{"formula": "WO3 (P21/c): Heat absorbed per mole of WO3 on heating through the 910 degC transition (tetragonal P4/ncc to tetragonal P4/nmm, as assigned by later diffraction work)", "source": "measured", "value [cal/mol]": 280}